DFT results

## Sn3Ti2O10 [P-42_1m]
r²SCAN results
mean atomic volume: 11.4 Å³ per atom

## rocksalt baria [Fm-3m]
MS2 results
mean atomic volume: 21.1 Å³ per atom

## In7Ge3 [C2/m]
r²SCAN results
mean atomic volume: 26.3 Å³ per atom

## jacutingaite (Pt2HgSe3)
r²SCAN results
mean atomic volume: 21.5 Å³ per atom
experimental value: Pt2HgSe3 (C2/m): volume 23.82 Å³/atom (diffraction)

## GaBeCuSe3 [Cc]
HSE06 results
mean atomic volume: 20.3 Å³ per atom

## W2Ge [P4/nmm]
r²SCAN results
mean atomic volume: 15.4 Å³ per atom

## C10H13CuN3O7 [P-1]
r2SCAN+rVV10 results
mean atomic volume: 9.1 Å³ per atom

## MoKRbCl4Br2 [C2], under uniaxial strain of +1.2% in the [001] direction
MACE-MPA-0 (machine-learned potential) results
mean atomic volume: 32.0 Å³ per atom

## ordered ZrSb0.5P0.5 [P6_3/mmc]
N12 results
mean atomic volume: 20.0 Å³ per atom

## CaLaPdCu [F-43m]
revTPSS results
mean atomic volume: 22.5 Å³ per atom

## Mg2SrH6 [P-31m], biaxially strained by -0.75% in the (11-20) plane
GGA-PBEsol results
mean atomic volume: 12.7 Å³ per atom

## HfNi2GeO6 [R3]
r2SCAN+U results
mean atomic volume: 10.3 Å³ per atom